Calculated properties

Q: What does r2SCAN give for Y4Co2Ga5 [P2/m]?
A: The energy above hull is 189 meV/atom, the cohesive energy is 4.09 eV/atom, the states at Fermi level is 0.57 per eV per atom, the unenhanced Sommerfeld coefficient is 14.7 mJ/(mol K²) and the density is 6.11 g/cm³.

Task: estimate the r2SCAN result for PdAu₄ [C2/m].
Answer: energy above hull 18 meV/atom, cohesive energy 3.61 eV/atom, states at Fermi level 0.27 per eV per atom, unenhanced Sommerfeld coefficient 3.25 mJ/(mol K²), density 17.35 g/cm³ and formation energy with spin-orbit coupling -0.061 eV/atom

Q: What does r2SCAN give for LaNiAsO [P4/nmm]?
A: The energy above hull is 0.0 meV/atom, the cohesive energy is 5.62 eV/atom, the states at Fermi level is 0.38 per eV per atom, the unenhanced Sommerfeld coefficient is 3.56 mJ/(mol K²) and the density is 6.87 g/cm³.

As measured, Ni3Al (Pm-3m) has a cohesive energy of 4.62 eV per atom (L1_2), a Sommerfeld coefficient of 10.74 ×10⁻⁴ k_B/K per atom for Ni3Al (Cu3Au type, zero field, fit with T^2 ln T spin-fluctuation term, heat capacity) and a density of 7.5 g/cm³.
Q: What does r2SCAN give for γ′-Ni3Al [Pm-3m]?
A: The energy above hull is 0.0 meV/atom, the cohesive energy is 4.81 eV/atom, the states at Fermi level is 0.51 per eV per atom, the unenhanced Sommerfeld coefficient is 4.80 mJ/(mol K²) and the density is 7.69 g/cm³.

Task: estimate the r2SCAN result for Li₅Au₅Ge₂ [R3̄m].
Answer: energy above hull 4 meV/atom, cohesive energy 3.18 eV/atom, states at Fermi level 0.28 per eV per atom, unenhanced Sommerfeld coefficient 7.8 mJ/(mol K²), density 9.75 g/cm³ and formation energy with spin-orbit coupling -0.453 eV/atom

Task: estimate the r2SCAN result for NiPt₂Zn₄ [R3̄m].
Answer: energy above hull 55 meV/atom, cohesive energy 3.55 eV/atom, states at Fermi level 0.36 per eV per atom, unenhanced Sommerfeld coefficient 6.02 mJ/(mol K²), density 11.5 g/cm³ and formation energy with spin-orbit coupling -0.406 eV/atom

Q: What does r2SCAN give for ScMgPd2Al2 [P-3m1]?
A: The energy above hull is 82 meV/atom, the cohesive energy is 4.24 eV/atom, the states at Fermi level is 0.47 per eV per atom, the unenhanced Sommerfeld coefficient is 6.66 mJ/(mol K²) and the density is 5.54 g/cm³.

Task: estimate the r2SCAN result for Pt₅Al [C2/m].
Answer: energy above hull 42 meV/atom, cohesive energy 5.79 eV/atom, states at Fermi level 0.82 per eV per atom, unenhanced Sommerfeld coefficient 11.58 mJ/(mol K²), density 18.51 g/cm³ and formation energy with spin-orbit coupling -0.437 eV/atom

Q: What does r2SCAN give for Sc3GaS2 [Immm]?
A: The energy above hull is 38 meV/atom, the cohesive energy is 5.09 eV/atom, the states at Fermi level is 0.19 per eV per atom, the unenhanced Sommerfeld coefficient is 2.76 mJ/(mol K²) and the density is 3.97 g/cm³.

Task: estimate the r2SCAN result for NiRhPd₄ [C2/m].
Answer: energy above hull 50 meV/atom, cohesive energy 4.38 eV/atom, states at Fermi level 0.90 per eV per atom, unenhanced Sommerfeld coefficient 12.78 mJ/(mol K²) and density 11.4 g/cm³

Task: estimate the r2SCAN result for CaAg₂ [Fd3̄m].
Answer: energy above hull 34 meV/atom, cohesive energy 2.85 eV/atom, states at Fermi level 0.53 per eV per atom, unenhanced Sommerfeld coefficient 3.72 mJ/(mol K²) and density 6.40 g/cm³

Task: estimate the r2SCAN result for Zn₃Ga₂Sn [C2/m].
Answer: energy above hull 105 meV/atom, cohesive energy 2.12 eV/atom, states at Fermi level 0.37 per eV per atom, unenhanced Sommerfeld coefficient 5.16 mJ/(mol K²), density 6.80 g/cm³ and formation energy with spin-orbit coupling 0.106 eV/atom

Task: estimate the r2SCAN result for Pt19Ge12 [C2].
Answer: energy above hull 105 meV/atom, cohesive energy 5.32 eV/atom, states at Fermi level 0.30 per eV per atom, unenhanced Sommerfeld coefficient 21.7 mJ/(mol K²), density 14.75 g/cm³ and formation energy with spin-orbit coupling -0.294 eV/atom

Task: estimate the r2SCAN result for Ti₂WGe₆ [C222].
Answer: energy above hull 74 meV/atom, cohesive energy 4.74 eV/atom, states at Fermi level 0.26 per eV per atom, unenhanced Sommerfeld coefficient 5.58 mJ/(mol K²), density 8.54 g/cm³ and formation energy with spin-orbit coupling -0.221 eV/atom

Q: What does r2SCAN give for Cu₂CoSe₄ [Imma]?
A: The energy above hull is 49 meV/atom, the cohesive energy is 3.45 eV/atom, the states at Fermi level is 0.60 per eV per atom, the unenhanced Sommerfeld coefficient is 9.87 mJ/(mol K²) and the density is 6.46 g/cm³.

Task: estimate the r2SCAN result for CuZn3Ga [Cmcm].
Answer: energy above hull 50 meV/atom, cohesive energy 2.25 eV/atom, states at Fermi level 0.20 per eV per atom, unenhanced Sommerfeld coefficient 2.40 mJ/(mol K²) and density 7.64 g/cm³

Q: What does r²SCAN+rVV10 give for K₂MnU₂Te₆ [C2/m]?
A: The energy above hull is 59 meV/atom, the cohesive energy is 3.95 eV/atom, the states at Fermi level is 0.18 per eV per atom, the unenhanced Sommerfeld coefficient is 4.5 mJ/(mol K²), the density is 5.66 g/cm³ and the formation energy with spin-orbit coupling is -1.008 eV/atom.

Q: What does r2SCAN give for Zr₂IrP [P2₁/m]?
A: The energy above hull is 67 meV/atom, the cohesive energy is 6.67 eV/atom, the states at Fermi level is 0.60 per eV per atom, the unenhanced Sommerfeld coefficient is 5.68 mJ/(mol K²), the density is 9.26 g/cm³ and the formation energy with spin-orbit coupling is -1.199 eV/atom.

Experiment gives TaS2 (1T, P-3m1) a Sommerfeld coefficient of 1.401 mJ/(mol K²) (quenched; linear fit, low-temperature points deviate upward, low-temperature heat capacity). Experiment gives TaS2 (P63/mmc) a formation enthalpy of -354 kJ/mol (powder, Kubaschewski's thermochemical tables). Experiment gives TaS2 (hexagonal, P63/mmc) a density of 6.86 g/cm³. Experiment gives TaS2 (phase not stated) a cohesive energy of 5.87 eV per atom.
Task: estimate the r²SCAN+rVV10 result for TaS₂ [R3̄m].
Answer: energy above hull 28 meV/atom, cohesive energy 6.01 eV/atom, states at Fermi level 0.46 per eV per atom, unenhanced Sommerfeld coefficient 3.27 mJ/(mol K²), density 6.83 g/cm³ and formation energy with spin-orbit coupling -1.175 eV/atom

Task: estimate the r²SCAN+rVV10 result for Y₆BiSe₄ [Cmcm].
Answer: energy above hull 4 meV/atom, cohesive energy 5.28 eV/atom, states at Fermi level 0.55 per eV per atom, unenhanced Sommerfeld coefficient 14.3 mJ/(mol K²), density 6.26 g/cm³ and formation energy with spin-orbit coupling -1.688 eV/atom

Task: estimate the r2SCAN result for V13Al3 [Amm2].
Answer: energy above hull 87 meV/atom, cohesive energy 4.59 eV/atom, states at Fermi level 0.96 per eV per atom, unenhanced Sommerfeld coefficient 36.2 mJ/(mol K²) and density 5.58 g/cm³

Q: What does r2SCAN give for Mn2CoRhAs2 [Pm]?
A: The energy above hull is 23 meV/atom, the cohesive energy is 4.13 eV/atom, the states at Fermi level is 0.46 per eV per atom, the unenhanced Sommerfeld coefficient is 6.48 mJ/(mol K²) and the density is 8.25 g/cm³.

Task: estimate the r2SCAN result for BaMgAg₃ [P6₃/mmc].
Answer: energy above hull 103 meV/atom, cohesive energy 2.63 eV/atom, states at Fermi level 0.44 per eV per atom, unenhanced Sommerfeld coefficient 5.20 mJ/(mol K²) and density 6.25 g/cm³

Task: estimate the r²SCAN+U result for Ba₃Ta₂MoO₉ [P3̄m1].
Answer: energy above hull 54 meV/atom, states at Fermi level 0.12 per eV per atom, unenhanced Sommerfeld coefficient 4.3 mJ/(mol K²), density 8.09 g/cm³ and formation energy with spin-orbit coupling -3.143 eV/atom

Q: What does r²SCAN+rVV10 give for CuGe₂Se₄ [P4̄2m]?
A: The energy above hull is 88 meV/atom, the cohesive energy is 3.50 eV/atom, the states at Fermi level is 0.34 per eV per atom, the unenhanced Sommerfeld coefficient is 5.60 mJ/(mol K²) and the density is 5.22 g/cm³.

Task: estimate the r2SCAN result for Cu3RuCl2F6 [C2/m].
Answer: energy above hull 77 meV/atom, cohesive energy 3.62 eV/atom, states at Fermi level 0.47 per eV per atom, unenhanced Sommerfeld coefficient 13.2 mJ/(mol K²) and density 4.55 g/cm³

Q: What does r2SCAN give for NiGaAl4 [I41/amd]?
A: The energy above hull is 0.0 meV/atom, the cohesive energy is 3.93 eV/atom, the states at Fermi level is 0.23 per eV per atom, the unenhanced Sommerfeld coefficient is 3.24 mJ/(mol K²) and the density is 4.00 g/cm³.

Q: What does r2SCAN give for NaPbN [P-1]?
A: The energy above hull is 102 meV/atom, the cohesive energy is 2.98 eV/atom, the states at Fermi level is 0.46 per eV per atom, the unenhanced Sommerfeld coefficient is 3.24 mJ/(mol K²), the density is 6.07 g/cm³ and the formation energy with spin-orbit coupling is -0.092 eV/atom.

Task: estimate the r2SCAN result for MgAg₂Zn₂ [P4/mbm].
Answer: energy above hull 47 meV/atom, cohesive energy 2.15 eV/atom, states at Fermi level 0.20 per eV per atom, unenhanced Sommerfeld coefficient 2.40 mJ/(mol K²) and density 7.39 g/cm³

Task: estimate the r2SCAN result for Ga₄Al₃ [P6₃/m].
Answer: energy above hull 152 meV/atom, cohesive energy 3.01 eV/atom, states at Fermi level 0.36 per eV per atom, unenhanced Sommerfeld coefficient 5.88 mJ/(mol K²) and density 4.58 g/cm³

Task: estimate the r2SCAN result for Rh₂Al₃ [I4/mmm].
Answer: energy above hull 63 meV/atom, cohesive energy 5.26 eV/atom, states at Fermi level 0.61 per eV per atom, unenhanced Sommerfeld coefficient 7.25 mJ/(mol K²) and density 6.95 g/cm³

Q: What does r2SCAN give for IrZn₆ [Cmmm]?
A: The energy above hull is 23 meV/atom, the cohesive energy is 2.47 eV/atom, the states at Fermi level is 0.29 per eV per atom, the unenhanced Sommerfeld coefficient is 4.83 mJ/(mol K²), the density is 9.35 g/cm³ and the formation energy with spin-orbit coupling is -0.184 eV/atom.